Simulation summary

[GGA-PBEsol] inverse spinel iron(II,III) oxide, at 15 gigapascals (remark: doubtful: the run may have ended in a false, metastable or unconverged electronic or spin state; without LO-TO splitting): highest optical phonon frequency at Γ = 679 cm-1; vs experiment: Fe3O4 (cubic inverse spinel, Fd-3m) at ambient pressure: highest zone-centre phonon = 668 cm⁻¹ (single crystal, Raman spectroscopy)
[r²SCAN] Zr5MoRh4 in P4/mmm, (110) surface, 4.7 Å film: E_vac − E_F = 3.81 eV
[r²SCAN+U] ThU4O10 in C2, #5: magnetization M = 0.53 μB/atom
[r²SCAN] In3AlAs3N in R3m: cell volume per atom = 23.5 A^3/atom
[r²SCANh] Ca8HgGe15O40 in Pm: computed E_gap = 2.38 eV
[r²SCAN+U shifted to the HSE06 gap] ZnCrO3 in C2/c, #15: index of refraction at 589 nm for light polarized 46° from the c-axis = 2.53, real part of the refractive index for E ∥ b at 589 nm = 3.46, refractive index at 589 nm for light polarized at 39° to a = 3.85
[r²SCAN+rVV10] K3CeY3Se8 in R-3m: average Bader volume of K = 21.8 Å^3, average Bader volume of Ce = 19.4 Å^3, average Bader volume of Y = 15.3 Å^3, average Bader volume of Se = 39.9 Å^3
[r²SCAN] Cu4Au4Sn in I4/m, #87: computed E_gap = 0.00 eV
[r²SCAN + SOC] Na3TaF8 (sodium octafluorotantalate) in C2/c, #15, free holes (remark: The holes are so heavy that they may hop rather than move in bands, which the calculation assumes): 600 K Seebeck coefficient when doped to 1e+18 carriers per cubic centimeter = 827 μV/K, 600 K Seebeck coefficient when doped to 1e+19 carriers per cubic centimeter = 629 μV/K, 600 K Seebeck coefficient when doped to 1e+20 carriers per cubic centimeter = 430 μV/K, 600 K Seebeck coefficient when doped to 1e+21 carriers per cubic centimeter = 230 μV/K
[r²SCAN+U] Ba2Ni(PO4)2 in P21/c, #14: energy above the convex hull = 19 meV atom⁻¹, mass density = 4.59 g/cm^3
[r²SCAN shifted to the HSE06 gap] Tl2ReF7 in C2/c, #15: n(0) = 1.76, high-frequency dielectric constant ε_∞ = 3.11, refractive index at 589 nm = 1.79, long-wavelength Δn = 0.049, optical anisotropy Δn (589 nm) = 0.054, Abbe number V_d = 38
[r²SCAN+rVV10] Fm-3m CdO (100)/F-43m GaAs (110) stack: work of separation per unit area = 0.707 J/m², shortest interatomic distance across the interface = 1.86 Å
[r²SCAN+rVV10 with HSE06 band edges] Ga2TeS2 in Cc, #9, Ga vacancy, crystallographic site 4a located at 0, 0.07, 0 (remark: further charges may be stable): ZPL energy for hole capture by the -2 charge state = 1.51 eV, relaxation energy E_rel (hole capture, initial charge -2) = 0.44 eV, mean energy of the phonons coupled to hole capture by a centre of charge -2 = 18 meV, lower bound on the Huang–Rhys factor S for hole capture in charge state -2 = 24.3, classical hole capture barrier from the configuration coordinate diagram (initial charge -2) = 0.66 eV, luminescence peak if a centre of charge -2 captures a hole radiatively = 1.07 eV
[r²SCAN with HSE06 band edges] wurtzite zinc oxide in P63mc, #186, vanadium substituting for Zn (remark: further charges may be stable): PL FWHM (300 K, electron capture, initial charge +3) = 0.62 eV
[r²SCAN+rVV10] CsBiCuBr5 in C2/c, #15: centre of gravity of the occupied Cu 3d states with respect to the top of the valence band = -0.64 eV, bromine 4p occupation number per atom = 5.5, centre of gravity of the occupied Br 4p states with respect to the top of the valence band = -2.97 eV
[r²SCAN+U] Fe3Al5O12 in C2/m, #12: cell volume per atom = 9.9 A^3/atom